- K3V3Bi2O12 (C2/c, 80 atoms per cell, diffraction): cell volume V (lab-measured) 1260 Å³
- MgLu2S4 (spinel, Fd-3m, Z = 8): cell volume V (lab-measured) 1310 Å³
- In2Bi4Pb4S13 (Pbam, 92 atoms per cell, diffraction): cell volume V (lab-measured) 2260 Å³
- ZrO2 (cubic fluorite, Fm-3m, 12 atoms per cell): cell volume V (lab-measured) 134 Å³
- TiSb2 (I4/mcm, Z = 4, 293 K, diffraction): cell volume V (lab-measured) 258 Å³
- Nb3Rh (A15, Pm-3n, Z = 2, quenched from 1000 C, X-ray diffraction): cell volume V (lab-measured) 134 Å³
- Tl2Ba2CuO6 (I4/mmm, 22 atoms per cell): cell volume V (lab-measured) 344 Å³
- GdHSe2O8 (Pbca, 96 atoms per cell, diffraction): cell volume V (lab-measured) 1250 Å³
- Tb2O3 (C-type (cubic Mn2O3 type), Ia-3, 80 atoms per cell): cell volume V (lab-measured) 1220 Å³
- Cu2CdSnS4 (I-42m, 16 atoms per cell, powder XRD): cell volume V (lab-measured) 339 Å³
- YPb3 (Pm-3m, Z = 1, diffraction): cell volume V (lab-measured) 112 Å³
- Cs12NbIn6As9 (P-1, Z = 2, 293 K, diffraction): cell volume V (lab-measured) 2050 Å³